Computed values

NiNF (No. 164) by r2SCAN+rVV10 → shear modulus of elasticity 42.7 GPa, modulus of elasticity 107 GPa, Poisson's ratio 0.26, density ρ 5.20 g cm⁻³, incompressibility K 64.4 GPa, elastic anisotropy (universal index) 1.4
Mn6Co5Ga (Cmmm) by r2SCAN → net magnetization 2.15 T, electron spin polarisation at ε$_F$ 48 %
δ3-molybdenum mononitride by r2SCAN+rVV10 → mean atomic volume 10.0 Å³/atom; vs observed: volume 10.01 Å³/atom (diffraction)
CaYPt2 (P4/mmm) by r2SCAN → mean imaginary part of the interband dielectric function from 800 to 2500 nm 16
C$_{14}$H$_{11}$NO$_4$ (No. 15) by r2SCAN+rVV10 → electric field gradient (EFG) V$_{zz}$ at nitrogen nuclei -7.37 ×10²¹ V/m², η$_Q$(N) 0.65, N quadrupolar coupling constant C$_Q$ (absolute value) 3.64 MHz, highest NQR transition frequency for N 3.32 MHz
Mn3N (Amm2) by r2SCAN → logarithmic derivative of the magnetic moment with respect to volume 0.69, incompressibility K 102 GPa
InFe$_4$Zr (No. 216) by r2SCAN → mean Bader basin volume V$_{Bader}$ of Zr 14.3 Å³, mean Bader basin volume V$_{Bader}$ of Fe 14.0 Å³, mean Bader basin volume V$_{Bader}$ of In 18.5 Å³
Ga$_4$AsP$_2$Sb (No. 82) by GFN1-xTB (tight binding) → longitudinal sound speed in the polycrystalline material 4.763 km s⁻¹, v$_t$ (polycrystal) 2.596 km s⁻¹, θ$_D$ from elastic constants 297.9 K
wurtzite GaP (P63mc), (11-20) surface, ending in GaP over GaP, from the bulk band edges by r2SCAN → valence band maximum below the vacuum level 5.33 eV; vs observed: GaP (F-43m): surface ionisation energy 6.01 eV
Rh$_4$FeTiMg$_2$ (No. 123) by r2SCAN → unscreened Drude plasma frequency ħω_p 3.44 eV, minimum Drude plasma frequency over polarization directions 3.23 eV, energy of the lowest plasmon mode 16.20 eV, total solar absorptance of an opaque surface 42 %, visible light transmittance of a 10 nm film 16 %, energy width ΔE of the hyperbolic window 0.00 eV
Ni5Al (Cmmm) by r2SCAN → lattice parameter a 3.525 Å, lattice constant b 10.50 Å, cell parameter along the c axis 3.504 Å, density ρ 8.204 g cm⁻³, average nearest-neighbor distance 2.462 Å
Zn$_3$PdTi$_8$ (No. 123) by r2SCAN → mean Bader basin volume V$_{Bader}$ of Ti 13.4 Å³, mean Bader basin volume V$_{Bader}$ of Pd 21.5 Å³, mean Bader basin volume V$_{Bader}$ of Zn 19.5 Å³